Calculated properties

MgLiRbO₂ [I-4m2]
functional: r²SCAN
heat of formation: -2.10 eV atom⁻¹

Li4SnO4 [C2/m]
functional: r²SCAN
heat of formation: -2.05 eV atom⁻¹

PtIBr [P-1]
functional: r2SCAN+rVV10
heat of formation: -0.18 eV atom⁻¹

Mn₃NiS₆ [C2/m]
functional: r²SCAN
heat of formation: -0.77 eV atom⁻¹

elpasolite YKCs₂F₆
functional: r2SCAN+rVV10
heat of formation: -3.65 eV atom⁻¹

BiTaO₄ (bismuth tantalate) [P2/c]
functional: r²SCAN
heat of formation: -2.40 eV atom⁻¹

Tl2GeF6 [P-3m1]
functional: PBE0
heat of formation: -2.36 eV atom⁻¹

PdGd [Cmcm]
functional: r²SCAN
heat of formation: -0.85 eV atom⁻¹
observed: formation enthalpy = -165.2 kJ/mol, or -0.8561 eV/atom (powder, direct synthesis calorimetry)